[HSEsol] wurtzite cadmium monosulfide: bulk modulus = 65 GPa; vs measured: bulk modulus = 60.7 GPa (greenockite, single crystal, 298 K, adiabatic, constant electric field)
[r2SCAN] intermetallic La4AlSn3 [Pmm2, no. 25]: bulk modulus = 57 GPa
[r2SCAN] intermetallic Co4Ni5 [I4/mmm, no. 139]: bulk modulus = 220 GPa
[r2SCAN] intermetallic CeAu2Al2 [P4/nmm, no. 129]: bulk modulus = 101 GPa
[r2SCAN] intermetallic ZrFeCo2 [R-3m, no. 166]: bulk modulus = 154 GPa
[r2SCAN] intermetallic Y2Zn [I4/mmm, no. 139]: bulk modulus = 53 GPa
[AM05] cubic barium metastannate [Pm-3m, no. 221]: bulk modulus = 147 GPa; vs measured: bulk modulus = 178 GPa (cubic perovskite, powder, high-pressure x-ray diffraction)
[r2SCAN+U] copper iron fluoride Cu2FeF6 [P21/c, no. 14]: bulk modulus = 53 GPa